Computed values

crystal, symmetry, case, method, remark, result
VZrHf2S8, P2/m, "P_S defect (next to 2 Hf and 1 V), 1-in-16 replacement", HSE06+D3(BJ), -, density of electronic states g(E) within roughly 0.4 eV on either side of the Fermi level 0.016 states/eV per atom; total spin moment per cell 1 μ_B; highest spin moment of any atom 1.107 μ_B
CaBePO5H, P2_1/c, -, "a hybrid's calculation of manganese's light (HSE06 ΔSCF on r²SCAN+U's structure, scaled to measurement)", -, Mn²⁺ photoluminescence (PL) energy 2.14 eV
AuNi6W, P4/mmm, -, DFT (r2SCAN), -, η of the EFG at W 0.00
Rb2As2Se3S, P1, -, r²SCAN+rVV10 shifted to the HSE06 gap, -, RI at 589 nm (30° from the c axis) 2.16; index of refraction at 35° to the a-axis for a wavelength of 589 nm 2.58; refractive index at 589 nm for light polarized at 13° to b 3.49
InTh8, I4/mmm, -, DFT (r2SCAN), -, density of states at the Fermi level with spin-orbit coupling 1.26 per eV per atom
bilayer with WTeSe on top of PtSTe, -, -, r²SCAN+rVV10, -, interlayer binding energy 16.08 meV/Å^2; interlayer distance d 3.672 Å; interface dipole 0.073 eV
Pd3NiSb2, Ibam, -, DFT (r2SCAN), -, cell volume per atom 17 Å3/atom
Pd4La3Si2, C2/m, -, DFT (r2SCAN), -, "free-carrier plasma frequency 2.86 eV; root-mean-square Fermi velocity 2.92 ×10⁵ m/s; ρ0λ product 19.5 ×10⁻¹⁶ Ω m²; ωp,min 2.16 eV; plasma frequency along the direction where it is highest 3.25 eV; ρλ product along the best axis 14.7 ×10⁻¹⁶ Ω m²"
AlInZnTe2Se2, P1, at T = 600 K, r²SCAN+rVV10, -, "single-grain lattice thermal conductivity κl (a axis, 100 nm grain) 1.6 W/mK; lattice thermal conductivity along the b axis within a single 100 nm grain 1.8 W/mK; lattice contribution to the thermal conductivity along c within one grain of size 100 nm 1.7 W/mK"
OsRb2Cs3O6, C2/m, -, DFT (r2SCAN), -, energy above the convex hull 6 meV atom⁻¹; E_coh per atom 3.87 eV per atom; mass per unit volume 5.77 g/cc; ΔHf (incl. SOC) -1.478 eV per atom
PtNiFe6, Cmmm, -, DFT (r2SCAN), -, density of states at the Fermi level with spin-orbit coupling 0.56 per eV per atom; atomisation energy per atom including spin-orbit effects 4.77 eV per atom
ZrSi(010)/Cu3Au(100), -, -, r²SCAN+rVV10, -, work of separation W_sep 4.31 J/m^2; d_min (film–substrate) 2.41 Å; Φ(film) − Φ(substrate) -0.03 eV
NiGe(101)/SnSe(100) (Pnma), -, -, r²SCAN+rVV10, this method failed a lab check: work of separation, work of separation W_sep 1.06 J/m^2
ZrTe2/ML Bi2Se3 contact, -, -, r²SCAN+rVV10, -, unrelaxed W_sep 0.249 J/m^2; monolayer–substrate separation 3.39 Å; work function Φ of the contact 5.03 eV; vacuum level shift on adding the 2D layer 0.0301 eV
SnAuNb4C2, P-6m2, -, DFT (r2SCAN), -, cell volume per atom 15 Å3/atom
Al3O3(PO4), R3m, -, DFT (r2SCAN), -, ordinary refractive index 1.669; index of refraction for c-polarized light 1.660
NiHo2B4O10, P2_1/c, at T = 600 K, r²SCAN+U, -, a-axis phonon thermal conductivity κph 5.3 W/mK; lattice thermal conductivity along the b axis 5.2 W/mK; phonon thermal conductivity parallel to c 5.7 W/mK
GaNi4Sr2Ge, P2_1/m, 2:2 superlattice, PET-OMat-S (machine-learned potential), -, isotropic shear modulus μ (Hill approximation) 24.88 GPa; modulus of elasticity (Hill average) 65.16 GPa; Poisson's ratio νH in the Hill approximation 0.309; isotropic aggregate VP 3.914 km s⁻¹; isotropic aggregate VS 2.056 km s⁻¹; Debye characteristic temperature from elastic data 254.4 K
AgCu2Al, P4mm, "neutral Al vacancy, 32-atom cell", DFT (r2SCAN), -, density of electronic states g(E) within roughly 0.4 eV on either side of the Fermi level 0.275 states/eV per atom
Pt5ZrSi, P4/mmm, -, DFT (r2SCAN), -, elastic constant C11 328 GPa; elastic constant C12 213 GPa; elastic constant C13 167 GPa; elastic constant C33 376 GPa; elastic constant C44 82.3 GPa; elastic constant C66 131 GPa
Rb2AgVS4, Fddd, -, revTPSS, -, enthalpy of formation -1.0 eV per atom
NpS, Fm-3m, -, DFT (LDA), -, magnetic moment 1.8 μB per atom
Fe5Si, P-3m1, -, DFT (r2SCAN), -, Fe 3d contribution to N(EF) in states per eV per Fe atom 0.64; Si 3p contribution to N(EF) in states per eV per Si atom 0.21
CoFe6, R-3, -, DFT (r2SCAN), -, average interband ε₂ between 800 and 2500 nm 21